DFT results

crystal, symmetry, case, functional, remark, total magnetic moment per atom [Bohr magnetons per atom], expt.
neptunium titanium iodide (NpTiI₆), "P3̄1m, #162", -, r2SCAN+U+rVV10, -, 0.38, -
intermetallic CaZn, "Cmcm, #63", -, r²SCAN, -, 0.00, -
yttrium aluminum arsenide (YAlAs₂), "Pnma, #62", -, r2SCAN+rVV10, -, 0.00, -
manganese platinum selenide (MnPtSe₄), "C2/m, #12", "sheet, thickness of 2 layers", TM, not the ground state, 0.50, -
uranium antimonide (USb₂), "P4/nmm, #129", uniaxial strain ε = +1% along [100], r²SCAN, -, 0.00, -
VSiTe₃, "P1̄, #2", -, r2SCAN+rVV10, -, 0.40, -
GaHg₂Ag₂AsSe₆, "Cm, #8", -, BEEF-vdW, -, 0.00, -
trigonal Mo₂HfO₈, "P3̄1c, #163", -, r²SCAN, -, 0.00, -
cubic V₄GaSe₈, -, -, revPBE, -, 0.38, "V4GaSe8 (rhombohedral lacunar spinel, R3m): saturation moment per atom = 0.06462 μB (single crystal, in a saturating field, SQUID magnetometry)"
intermetallic La₂MnNi₂, "Immm, #71", -, r²SCAN, -, 0.00, -
lanthanum gallium silicide (La₄GaSi₃), "Pmm2, #25", -, r²SCAN, -, 0.00, -
Si₇C₃O₂N₄, "Cmc2₁, #36", -, r²SCAN, -, 0.00, -
Sn₂ZnCdCu₄S₈, "P4̄2m, #111", -, r²SCAN, -, 0.00, -
strontium calcium vanadium oxide (Sr₁₁CaV₂₄O₇₂), "Pm, #6", -, r²SCAN, -, 0.00, -
NaCl-type ThN, -, -, r²SCAN, -, 0.00, -
AlBrF₄, "P2₁/c, #14", -, r²SCAN, -, 0.00, -
Sr2MgIrO6, Fm-3m, -, r²SCAN, -, 0.00, -
Eu₂Mo₃O₁₀(SeO₃)₂·H₂O, "P2₁/m, #11", -, r²SCAN, -, 0.46, -
palladium indium fluoride (Pd₂InF₇), "P2₁2₁2, #18", -, r²SCAN, -, 0.00, -
Heusler MnCo₂Ge, -, -, GGA-PBE, -, 1.25, "saturation moment per atom = 1.27 μB (low temperature compared to Tc, SQUID magnetometry)"
sodium tantalum niobium oxide (Na₃TaNb₂O₆), "P6̄m2, #187", -, r²SCAN, -, 0.00, -
neptunium antimonide (NpSb), "P4/mmm, #123", -, r2SCAN+rVV10, -, 2.20, -
Nb7Co, Im-3m, -, HISS, -, 0.07, -
intermetallic Ir₂Ga₃, "P4̄c2, #116", -, r²SCAN, -, 0.00, -
tin sulfide (SnS₂), "R3̄m, #166", -, r2SCAN+rVV10, -, 0.00, -
CrGeF₄, "C2/c, #15", at 3 GPa, HISS, -, 0.67, -
intermetallic Ru₈Co, "I4/mmm, #139", in the Fe₈Co lattice, GGA-PBEsol, -, 0.04, -
intermetallic BaCa₃Zn, "P2₁/m, #11", -, r²SCAN, -, 0.00, -
MnPd8, I4/mmm, spins ferromagnetic, r²SCAN, -, 0.77, -
Au₂HgSiSe₂S₂, "C2, #5", -, r²SCAN, -, 0.00, -
copper silver phosphide (Cu₃AgP₈), "P2₁/c, #14", -, r²SCAN, -, 0.00, -
CrKRb₂OF₅, "Fmm2, #42", -, r2SCAN+U, -, 0.20, -